DFT results

crystal & symmetry & case & lab value & functional & remark & result \\
\hline
cubic TaN(100) with a Ti$_{2}$InN(0001) overlayer & - & - & - & r2SCAN+rVV10 & - & work of separation W$_{sep}$ 4.00 J m-2; shortest interatomic distance across the interface 2.03 Å; contact potential difference V$_{CPD}$ 1.76 eV \\
Cs3NpBr6 & P21/c & - & - & r2SCAN+rVV10 & - & absolute value of the spin moment μ$_{S}$ at the Np site (SOC included) 3.63 Bohr magnetons; total spin mag. moment incl. SO coupling 3.88 μB per formula unit \\
Ag$_{2}$P$_{3}$ & C2/m, #12 & oxygen on the phosphorus site (O$_{P}$), 4i site at (0.32, 0, 0.03), under the growth conditions most favorable for the defect & - & r2SCAN with HSE06 band edges & - & ΔE$_{f}$(q = +1) with the Fermi energy at the VBM 1.94 eV; ΔE$_{f}$(q = -1) with the Fermi energy at the VBM 3.09 eV \\
Y2Cr2C3 & C2/m & - & - & r2SCAN with spin–orbit coupling & - & MAE density 0.36 MJ/m³; magnetocrystalline anisotropy energy 0.11 meV per magnetic atom \\
Ba$_{5}$P$_{2}$OS & Cmc2$_{1}$, #36 & - & - & r2SCAN+rVV10 & - & number of 5p electrons per barium atom in filled states 5.9; band center ε_5p − E$_{VBM}$ of occupied Ba states -13.21 eV; number of 3p electrons per phosphorus atom in filled states 4.9; band center ε_3p − E$_{VBM}$ of occupied P states -0.93 eV; number of 2p electrons per oxygen atom in filled states 5.2; band center ε_2p − E$_{VBM}$ of occupied O states -3.01 eV \\
Hg2Zn3S2Se3 & R3m & - & - & PET-OMat-S (machine-learned potential) & - & elastic stiffness c44 19.77 GPa; Poisson's ratio (Voigt–Reuss–Hill average) 0.319; polycrystalline longitudinal sound velocity 3.685 km/s; transverse acoustic velocity v$_{T}$ in polycrystalline form 1.901 km/s; Θ$_{D}$ (elastic) 217.0 K \\
GePb$_{2}$Te$_{3}$ & P$\bar{3}$m1, #164 & - & - & PET-OMAD-S (machine-learned potential) & - & lowest zone-center optical phonon frequency (negative if imaginary) 28.84 cm-1 \\
LaMoN$_{3}$ & R3c, #161 & holes & - & HSE06 with spin–orbit coupling & - & Seebeck coefficient at 600 K and a carrier concentration of 1e+18 cm⁻³ 716 μV/K; Seebeck coefficient at 600 K and a carrier concentration of 1e+19 cm⁻³ 517 μV/K; Seebeck coefficient at 600 K and a carrier concentration of 1e+20 cm⁻³ 322 μV/K; Seebeck coefficient at 600 K and a carrier concentration of 1e+21 cm⁻³ 150 μV/K \\
ZrTiO4 & I41md & (110) surface, 9.4 Å film & - & r2SCAN & - & surface energy per unit area 1.02 J m-2 \\
Hf2Nb2C2SeS & P-6m2 & 1 + 1 superlattice & - & LDA & - & average DOS within approximately ±0.4 eV of the Fermi level 0.377 states/eV per atom \\
BiCuO2 & P21/m & - & - & r2SCAN+rVV10 & - & ΔE$_{f}$ -1.00 eV/atom \\
Sr2AgSbO6 & P21/c & electrons & - & r2SCAN with spin–orbit coupling & The undoped crystal's own electrons and holes change the coefficient by 10 μV/K or more up to 10¹⁸ per cm³ at 900 K, and the second set's often at heavier doping and lower temperature too. Those values hang on the gap, and on giving electrons and holes the same relaxation time. r2SCAN usually makes a gap too narrow & (PF/τ)_max (300 K) 21 ×10¹⁰ W/(m K² s); (PF/τ)_max (600 K) 30 ×10¹⁰ W/(m K² s); (PF/τ)_max (900 K) 33 ×10¹⁰ W/(m K² s) \\
C$_{6}$H$_{4}$Br$_{2}$ClN & P2$_{1}$/c, #14 & - & volume 14.33 Å³/atom (296 K, diffraction) & r2SCAN+rVV10 & - & atomic volume 13.5 Å³/atom \\
Ti5Ge3C & P63/mcm & - & - & r2SCAN & - & number of 2p electrons per carbon atom in filled states 3.3; carbon 2p band centre (filled states only, Fermi level at zero) -3.60 eV \\
ordered Hf$_{0.2}$Ti$_{0.8}$S$_{2}$ & C2/m, #12 & (001) biaxial strain, ε = +1.6% & - & rVV10 & - & lowest zone-center optical phonon frequency (negative if imaginary) -80.88 cm-1 \\
Hf$_{4}$GaGe & I422, #97 & - & - & r2SCAN & - & interband imaginary permittivity ε″ at 3 eV 16; interband imaginary permittivity ε″ at 5 eV 8.0 \\